Calculated properties

CsK₂Sb (cesium potassium antimonide) (Fm-3m) by DFT-PBEsol (remark: without LO-TO splitting) => ω_max(Γ) 110 cm-1
RuOs₃Si₄ (R3) by DFT-r2SCAN => density 12.20 g/cc, E_compound − E_competing phases -2 meV atom⁻¹, crystal binding energy relative to isolated atoms 6.62 eV per atom
LiPd2Si (Fm-3m), compare: mixture by DFT (LDA) => V_LDA 12.32 A^3/atom, E_f (LDA) -0.769 eV per atom
Cr₂O₃ (chromia) (R-3c) by DFT-HSE06 => largest local moment 2.42 μ_B, saturation magnetization 0.00 T, min(E_non-FM) − EFM -58 meV per magnetic atom [experimental value: ordered moment = 2.8 μB (corundum, for Cr, neutron diffraction)]
B2 RuGa, pressure: 3 GPa by PET-MAD-S 1.6 (machine-learned potential) => cell volume per atom 13.3 A^3/atom [experimental value: RuGa (Pm-3m) at ambient pressure: volume = 13.64 Å³/atom (diffraction)]
RbSrBi (P4/nmm) by DFT-HSE06 => calculated smallest direct band-gap energy Eg,dir 1.24 eV, density 4.39 g/cc
CsTe (Pm-3m) by DFT-PBE => density 4.46 g/cc, E_compound − E_competing phases 331 meV atom⁻¹, crystal binding energy relative to isolated atoms 2.13 eV per atom, DOS(EF) 0.79 per eV per atom
Sr₂(SeO₃)(TeO₃) (P2₁/m) by DFT-r2SCAN => formation energy from the elements -2.05 eV per atom
Mg3ZnTe (R3m) by r2SCAN+rVV10 => magnetic moment per atom 0.00 Bohr magnetons per atom
TiMo₇ (C2/m) by DFT (LDA) => density of electronic states g(E) within roughly 0.2 eV on either side of the Fermi level 0.499 states/eV per atom
TlSe (thallium monoselenide) (Fm-3m) by DFT-PBEsol => logarithmically averaged phonon energy ħω_log 6.9 meV, London magnetic penetration depth of the defect-free crystal 44 nm, ξ0 (clean limit) 90 nm, superconducting gap variation over the Fermi surface 44 %, electron–phonon coupling constant times mean square phonon energy 94 meV²
YAlO₃ (yttrium orthoaluminate) (R-3c) by DFT-PBEsol => static εr 56.5 [experimental value: YAlO3 (Pnma): static permittivity = 16 (298 K)]
SrMnGe (P4/nmm) by r2SCAN+rVV10 => formation energy from the elements -0.58 eV per atom
UPuBr₆ (P-6) by r2SCAN+rVV10 => cell volume per atom 29.8 A^3/atom
SrMgHF₃ (Cmc2₁) by DFT-HSE06 => static εr 10.5
ThHg₂ (P6₃/mmc) by DFT-r2SCAN => formation energy from the elements -0.36 eV per atom
Cr₂Se₂Br (Pnma) by DFT-r2SCAN => largest local moment 3.50 μ_B, saturation magnetization 0.75 T, abs(P(EF)) 100 %, min(E_non-FM) − EFM 11.2 meV per magnetic atom
PaTaRe₂ (Fm-3m) by PET-OMat, quasi-harmonic to first order (on a structure that the potential relaxed and DFT didn't) => direction-averaged linear CTE at 300 K (MLIP) 7.1 ppm/°C, average coefficient of linear thermal expansion between 300 and 1000 K from a machine-learned interatomic potential 7.3 ppm/°C, Grüneisen parameter γ at 300 K (MLIP) 1.99, lattice thermal expansion coefficient (1/a)(da/dT) at 300 K with an ML potential 7.1 ppm/°C, αb (300 K, MLIP) 7.1 ppm/°C, axial thermal expansivity (1/c)(dc/dT) at 300 K from an ML potential 7.1 ppm/°C
BiAu3I6 (R3) by G0W0@r2SCAN (with r2SCAN's spin-orbit coupling added) => calculated Eg^dir (G0W0+SOC) 2.28 eV, calculated ΔEg (direct minus fundamental, SOC-corrected G0W0) 0.10 eV
Rb₂CuTaS₄ (C2) by r2SCAN+rVV10 => density 4.12 g/cc, E_compound − E_competing phases -11 meV atom⁻¹, crystal binding energy relative to isolated atoms 4.57 eV per atom
half-Heusler ScNiSb (F-43m) by WC => cell volume per atom 18.3 A^3/atom
Th₂Pd₃Ge₄ (Amm2) by DFT-r2SCAN => cell volume per atom 19.6 A^3/atom
CaF2-type cobalt disilicide, uniaxially strained by +0.75% along [001] by DFT-r2SCAN => lowest zone-centre optic mode frequency (negative when imaginary) 330.8 cm-1, basal-plane resistivity due to electron-phonon scattering at 300 K 9.084 μΩ-cm, ρph(300 K) along c 8.864 μΩ-cm, electron-phonon coupling parameter 0.388, 300 K electron mean free path 11.03 nm [experimental value: unstrained CoSi2 (Fm-3m): resistivity = 17.2 μΩ cm (single crystal, 298 K, high residual resistivity from defects); unstrained CoSi2 (fluorite, Fm-3m): resistivity = 15 μΩ cm (298 K, approximate)]
Heusler ScPt₂Sn by DFT-PBEsol => cell volume per atom 17.4 A^3/atom [experimental value: volume = 17.28 Å³/atom (diffraction)]
K₂BeZnAs₂ (Pmmn) by r2SCAN+rVV10 => density 3.48 g/cc, crystal binding energy relative to isolated atoms 2.81 eV per atom
GaCl (Cmcm) by DFT-PBE => density 3.34 g/cc, E_compound − E_competing phases 67 meV atom⁻¹, crystal binding energy relative to isolated atoms 2.76 eV per atom
Ho₃MgC (Pm-3m) by PET-OMat, quasi-harmonic to first order (on a structure that the potential relaxed and DFT didn't) => direction-averaged linear CTE at 300 K (MLIP) 8.8 ppm/°C, average coefficient of linear thermal expansion between 300 and 1000 K from a machine-learned interatomic potential 9.4 ppm/°C, Grüneisen parameter γ at 300 K (MLIP) 1.05, lattice thermal expansion coefficient (1/a)(da/dT) at 300 K with an ML potential 8.8 ppm/°C, αb (300 K, MLIP) 8.8 ppm/°C, axial thermal expansivity (1/c)(dc/dT) at 300 K from an ML potential 8.8 ppm/°C
Ca2ZnBr6 (Cm) by r2SCAN+rVV10 => density 3.74 g/cc, E_compound − E_competing phases 63 meV atom⁻¹, crystal binding energy relative to isolated atoms 3.47 eV per atom
MgAl₂P₂ (P6₃/mmc) by r2SCAN+rVV10 => magnetic moment per atom 0.00 Bohr magnetons per atom
Gd₂OsIr₃ (R-3m) by DFT-r2SCAN => density 16.52 g/cc, E_compound − E_competing phases 8 meV atom⁻¹, crystal binding energy relative to isolated atoms 6.93 eV per atom, DOS(EF) 0.62 per eV per atom
CaZn (Pm-3m), wavelength: 633, thickness: 10 by r2SCAN, from the optical spectrum => conduction-electron plasma energy 6.39 eV
SiAsCl (Pnnm) by r2SCAN+D4 => formation energy from the elements -0.65 eV per atom